Young's modulus, by material and method

alpha-Ti. Calculations give 103.7 GPa with DFT (LDA), 209 GPa with PBE0, 126 GPa with vdW-DF-cx, 140 GPa with r2SCAN+D4 and 139 GPa with DFT (r2SCAN). In the lab it is 105 GPa (293 K), 110 GPa (annealed), 116 GPa (α, hcp, annealed) and 103 GPa (in compression).

Mo2BC (Cmcm). Calculations give 466 GPa with BEEF-vdW, 540 GPa with PBE0, 504 GPa with DFT (PBEsol), 507 GPa with r2SCAN+D3 and 491 GPa with DFT (r2SCAN). Experiment gives 460 GPa (orthorhombic).

rock-salt SrO (Fm-3m). Calculations give 136.5 GPa with DFT (PBE), 147 GPa with PBE0, 159.9 GPa with DFT (LDA), 148 GPa with DFT (r2SCAN) and 147.8 GPa with DFT (PBEsol). Measurements give 143 GPa (cubic, polycrystal, 293 K), 142.3 GPa (300 K, Hill average of single-crystal elastic constants) and 146.9 GPa (240 K, Hill average of single-crystal elastic constants).

Nb4AlC3 (P63/mmc). Calculations give 381 GPa with DFT (PBEsol), 376 GPa with DFT (r2SCAN), 323 GPa with BLYP, 361 GPa with DFT (PBE) and 400 GPa with hybrid DFT (HSE06). Measurements give 306 GPa (413 MAX phase).

thortveitite-type Lu2Si2O7. Calculations give 174.3 GPa with SevenNet-l3i5 (machine-learned potential), 172 GPa with DFT (PBEsol), 157.4 GPa with PET-OMAD-S (machine-learned potential), 184 GPa with DFT (r2SCAN) and 183.9 GPa with MACE-MPA-0 (machine-learned potential). Experiment gives 178 GPa and 198 GPa (beta (type C), ceramic, 300 K, nanoindentation).

CsCl-type CsI (Pm-3m). Calculations give 13.9 GPa with DFT (PBE), 22.9 GPa with HSE06+D3, 19.66 GPa with DFT (PBEsol), 18.62 GPa with DFT (r2SCAN) and 14.7 GPa with hybrid DFT (HSE06). Measurements give 18 GPa.

fcc Sr. Calculations give 15.17 GPa with DFT (r2SCAN), 15.61 GPa with DFT (PBE), 12.1 GPa with hybrid DFT (HSE06), 14.9 GPa with r2SCAN+D3(BJ) and 14 GPa with r2SCAN+rVV10. Measurements give 15.7 GPa, 15.69 GPa (polycrystal, 298 K), 16 GPa (fcc) and 15.6 GPa.

normal spinel MgAl2O4. Calculations give 265 GPa with DFT (LDA), 279 GPa with r2SCANh, 251.2 GPa with DFT (PBEsol), 272 GPa with DFT (r2SCAN) and 272 GPa with PBE0. Measurements give 240 GPa (spinel, ceramic, sintered, about 5% porosity), 260 GPa (ceramic), 237.9 GPa (spinel, ceramic, sintered, about 5% porosity) and 238 GPa (spinel, ceramic, 298 K).

tetragonal Zn3P2. Calculations give 100 GPa with DFT (r2SCAN) and 101 GPa with r2SCAN+rVV10. Measurements give 98 GPa (polycrystal, ultrasonic wave velocities).

Na (Im-3m). Calculations give 7.66 GPa with DFT (r2SCAN), 7.53 GPa with DFT (PBEsol), 8.44 GPa with DFT (LDA), 7.91 GPa with r2SCAN+rVV10 and 6.86 GPa with RPBE. Measurements give 6.8 GPa (bcc, 298 K), 3.9 GPa (polycrystal, 295 K, nanoindentation) and 6.79 GPa (bcc).

half-Heusler ErPdSb. Calculations give 115 GPa with DFT (PBE), 131 GPa with PBE0, 131 GPa with DFT (PBEsol), 130 GPa with hybrid DFT (HSE06) and 128 GPa with DFT (r2SCAN). Experiment gives 123 GPa (half-Heusler, polycrystal, spark plasma sintered, PEM).

CsCl-type TlBr (Pm-3m). Calculations give 29.53 GPa with DFT (PBEsol), 22.2 GPa with PBE0, 29.4 GPa with optB86b-vdW, 21.3 GPa with hybrid DFT (HSE06) and 27 GPa with DFT (r2SCAN). Measurements give 23 GPa and 24 GPa.